* Sn4GeS4Se6 [P3m1]: SCAN calculated band gap 0.25 eV
* ZnTa2O6 (zinc tantalum oxide) [Imm2]: DFT (r2SCAN) total (electronic + ionic) dielectric constant 87.3 [lab value: ZnTa2O6 (Pbcn): static permittivity 38 (ceramic, at microwave frequency)]
* ordered In0.4Ga0.6P0.6As0.4 [R3m]: hybrid DFT (HSE06) volume per atom 23.5 Å³ per atom
* intermetallic Ba2Cu [P-3m1]: r2SCAN+rVV10 volume per atom 46.7 Å³ per atom
* ordered Ba0.5Sr0.5AuSF [P4mm]: DFT-PBEsol (remark: without LO-TO splitting) ω_max(Γ) 289 cm-1
* intermetallic Sr2Ca3Pt4 [P2_1/c]: DFT (r2SCAN) EFG tensor eigenvalue V_zz for Sr -1.45 ×10²¹ V/m², η_Q(Sr) 0.99, magnitude of the Sr quadrupole coupling constant 10.7 MHz, highest-frequency Sr NQR line 1.63 MHz
* VNiRuGe (vanadium nickel ruthenium germanide) [I-4m2]: DFT (r2SCAN) EFG tensor eigenvalue V_zz for Ge 4.04 ×10²¹ V/m², η_Q(Ge) 0.00, magnitude of the Ge quadrupole coupling constant 19.2 MHz, highest-frequency Ge NQR line 3.19 MHz
* intermetallic Y2Pd2Al [Immm]: DFT (r2SCAN) volume per atom 20.9 Å³ per atom
* RbNa6BiO6 [R-3m]: DFT (r2SCAN) conduction-band density-of-states effective mass 0.38 m0, conduction-band effective DOS at 300 K 5.9e+18 cm⁻³, energy difference between the first and second conduction bands 3.18 eV, hole effective mass 8.3 m0, valence-band density-of-states effective mass 7.1 m0, effective DOS N_v (T = 300 K) 4.7e+20 cm⁻³
* FeGe2O9Sr3 [P-3m1]: r2SCAN+U site-projected magnetic moment of Fe 3.63 Bohr magnetons
* Ti3InS6 (titanium indium sulfide) [P-3m1], P_S center (site 1 of 3), site fraction 1/18: vdW-DF2 density of states within about 0.4 eV of the Fermi energy 0.360 states/eV per atom
* SrAl2O4 (strontium aluminum oxide) [C2], negative charge carriers (e⁻): HSE06 + SOC absolute Seebeck coefficient S(T = 600 K) at doping level N = 1e+18 cm⁻³ -475 μV/K, absolute Seebeck coefficient S(T = 600 K) at doping level N = 1e+19 cm⁻³ -280 μV/K, absolute Seebeck coefficient S(T = 600 K) at doping level N = 1e+20 cm⁻³ -112 μV/K
* Ba5Br5Ge [C2/m]: r2SCAN+rVV10 partial DOS of Ba 5d states at E_F per eV and Ba atom 0.61, partial DOS of Ge 4s states at E_F per eV and Ge atom 0.001, partial DOS of Ge 4p states at E_F per eV and Ge atom 0.080, partial DOS of Br 4p states at E_F per eV and Br atom 0.018
* ordered Ta0.5Nb0.5Au [P4/mmm], lattice parameters set to TaNbPd2 values: DFT-PBEsol c-axis resistivity–mean free path product 11.88 10⁻¹⁶ Ω m²
* intermetallic Mo2Ru3Ga [P4/mmm]: DFT (r2SCAN) EFG tensor eigenvalue V_zz for Mo 4.31 ×10²¹ V/m², η_Q(Mo) 0.00, magnitude of the Mo quadrupole coupling constant 2.29 MHz, highest-frequency Mo NQR line 0.688 MHz, EFG tensor eigenvalue V_zz for Ga -2.22 ×10²¹ V/m², η_Q(Ga) 0.00
* ordered AlP0.6As0.4 [R3m]: PET-MAD-S 1.6 (machine-learned potential) volume per atom 21.5 Å³ per atom
* Ca2ZnSb2 (calcium zinc antimonide) [Cmc2_1]: DFT (r2SCAN) refractive index for light polarized along the a axis 3.373, refractive index n_b (E ∥ b) 3.324, refractive index n_c (E ∥ c) 3.295
* LaOs2B2 (lanthanum osmium boride) [Fddd]: DFT (r2SCAN) La 5d electron count per atom (filled states) 2.0, occupied La 5d band centre relative to E_F -2.87 eV, La 4f electron count per atom (filled states) 0.2, occupied La 4f band centre relative to E_F -1.66 eV, Os 5d electron count per atom (filled states) 6.9, occupied Os 5d band centre relative to E_F -2.76 eV
* intermetallic V4Al3 [I4/mmm]: DFT (r2SCAN) cell length a 3.130 Å, cell length c 20.27 Å, mass per unit volume 4.761 g/cm^3, average nearest-neighbor distance 2.571 Å, min. internuclear distance 2.481 Å
* Sc5Pt2As (scandium platinum arsenide) [I4/mcm]: DFT (r2SCAN) E_form -1.10 eV atom⁻¹
* HfS5SeSn2 [Cm]: rVV10 volume per atom 24.2 Å³ per atom
* O2SSc2 [P-3m1]: r2SCAN shifted to the HSE06 gap ordinary refractive index at 589 nm 2.45, c-axis refractive index at 589 nm 2.47
* BaNi2P4 [Immm]: DFT (r2SCAN) elastic shear modulus 55.2 GPa, modulus of elasticity 141 GPa, negative ratio of transverse to axial strain 0.28, mass per unit volume 5.12 g/cm^3, K 107 GPa, A^U 0.33
* La3Cu2Ga [Cmmm]: DFT (r2SCAN) avg. Bader charge (La) 1.19 e, avg. Bader charge (Cu) -1.18 e, avg. Bader charge (Ga) -1.22 e
* intermetallic BaAu5Ga2 [Immm]: DFT (r2SCAN) DOS(E_F) 0.36 per eV per atom
* intermetallic CaLaIr [P3m1]: vdW-DF-C09 E_form -0.29 eV atom⁻¹
* CsTmS2 (cesium thulium sulfide) [R-3m], v_S center: r2SCAN+rVV10 with HSE06 band edges (remark: further charges may be stable) number of unpaired electrons in the +2 charge state 0.00, number of unpaired electrons in the +1 charge state 1, number of unpaired electrons in the 0 charge state 0.00
* ordered Zr0.5Ti0.5Se2 [P2/m], under biaxial strain of +1.5% in the (100) plane: HSE06+D3(BJ) volume per atom 22.5 Å³ per atom [lab value: unstrained Zr0.5Ti0.5Se2 (P2/m): volume 23.13 Å³/atom (diffraction)]
* intermetallic Ca7Al13 [P-3m1]: DFT (r2SCAN) imaginary part of the dielectric constant due to interband transitions at 3 eV 14, imaginary part of the dielectric constant due to interband transitions at 5 eV 4.6
* ZnSnAs2 (zinc tin arsenide) [R3m]: r2SCAN+rVV10 elastic shear modulus 33.0 GPa, modulus of elasticity 84.0 GPa, negative ratio of transverse to axial strain 0.27, mass per unit volume 5.55 g/cm^3, K 61.7 GPa, A^U 0.65 [lab value: ZnSnAs2 (I-42d): Young's modulus 97.7 GPa; ZnSnAs2 (chalcopyrite, I-42d): density 5.53 g/cm³ (pycnometric)]
* Y2Zn3Ge (yttrium zinc germanide) [Fmmm]: DFT (r2SCAN) imaginary part of the dielectric constant due to interband transitions at 3 eV 12, imaginary part of the dielectric constant due to interband transitions at 5 eV 9.5
* HNaPSe3 [C2/m]: DFT (r2SCAN) distance to the convex hull 42 meV atom⁻¹, cohesive energy per atom 2.81 eV atom⁻¹, mass per unit volume 3.50 g/cm^3